Simulation summary

Compound; Symmetry; Case; Method; Remark; Result; observed
Co2Pt3; I4/mmm; -; r²SCAN; -; "resistivity times mean free path along worst axis 15.0 ×10⁻¹⁶ Ω m²; spin polarisation of current 42 %"; -
Sb4O5Br2; P2_1/c; hole transport; r2SCAN + spin-orbit coupling; -; "Seebeck coefficient at 600 K (doping 1e+18 per cm³) 621 μV/K; Seebeck coefficient at 600 K (doping 1e+19 per cm³) 425 μV/K; Seebeck coefficient at 600 K (doping 1e+20 per cm³) 247 μV/K; Seebeck coefficient at 600 K (doping 1e+21 per cm³) 110 μV/K"; -
sodium cadmium molybdenum fluoride (NaCd2MoF8); Cmmm; -; r2SCAN+U; -; "energy above hull 28 meV/atom; density 4.67 g/cm³"; -
intermetallic Pt2NiCoAl6; P3m1; -; MACE-MPA-0 (machine-learned potential); -; formation energy -0.8 eV per atom; -
intermetallic Ni4CuAu; P-3m1; 1:1 superlattice; GGA-PBEsol; -; "density 11.48 g/cm³; mean distance to the nearest neighbour 2.455 Å; lattice constant a 2.598 Å; lattice constant c 12.25 Å; mean distance from Cu to its 12 nearest neighbours 2.541 Å; mean distance from Au to its 12 nearest neighbours 2.654 Å"; -
intermetallic Mg4Pd2Cu; R-3m; -; r²SCAN; -; theoretical band gap 0.0 eV; -
CaNi9Si3; C2/m; -; r²SCAN; -; "reflectance (450 nm) 55 %; reflectance (550 nm) 60 %; reflectance (633 nm) 62 %; reflectance (650 nm) 62 %"; -
full-Heusler MnPd2Sn; -; -; r²SCAN; without LO-TO splitting; highest zone-center phonon frequency 177 cm⁻¹; -
amorphous Ta0.8Ba0.2O2.2 on GaN; -; -; dielectric-dependent PBE0; a learned potential made the glass; theoretical insulator gap 5.70 eV; -
Rh2O3(III)-type indium oxide; -; hole transport; HSE06 + spin-orbit coupling; The holes are so heavy that they may hop rather than move in bands, which the calculation assumes; "Seebeck coefficient at 900 K (doping 1e+18 per cm³) 914 μV/K; Seebeck coefficient at 900 K (doping 1e+19 per cm³) 716 μV/K; Seebeck coefficient at 900 K (doping 1e+20 per cm³) 518 μV/K; Seebeck coefficient at 900 K (doping 1e+21 per cm³) 319 μV/K"; -
rock-salt LiBr; Fm-3m; -; B3LYP; -; volume 22 Å³ per atom; volume = 20.81 Å³/atom (diffraction)
lanthanum lead iodide (La2PbI2); R-3m; +1% biaxial strain in (001), no Poisson relaxation; r2SCAN+rVV10; -; "hole mass (harmonic mean over directions) 0.639 m_e; energy relative to the unstrained cell 1.567 meV/atom; mean in-plane stress, positive in tension 0.653 GPa"; -
InGa3N4; P-43m; Sn on In's site; r2SCAN with HSE06 band edges; further charges may be stable; "transition level above valence band (+1/0) 2.13 eV; transition level below conduction band (+1/0) 0.02 eV"; -
Sr2TiRuO6; P4/mmm; -; r²SCAN; metallic, and in good metals electrons carry most of the heat; "bulk over shear modulus 1.74; longitudinal sound speed 7.65 km/s; transverse sound speed 4.36 km/s; mean sound speed 4.85 km/s; Debye temperature 630 K; minimum lattice thermal conductivity 1.7 W/(m K)"; -
Ba3P3I2; Pnma; -; HSE; -; theoretical band gap with spin-orbit coupling 0.00 eV; -
ordered Al2CSe0.5S0.5; I-4; hole transport; r2SCAN + spin-orbit coupling; -; "Seebeck coefficient at 900 K (doping 1e+18 per cm³) 784 μV/K; Seebeck coefficient at 900 K (doping 1e+19 per cm³) 586 μV/K; Seebeck coefficient at 900 K (doping 1e+20 per cm³) 390 μV/K; Seebeck coefficient at 900 K (doping 1e+21 per cm³) 203 μV/K"; -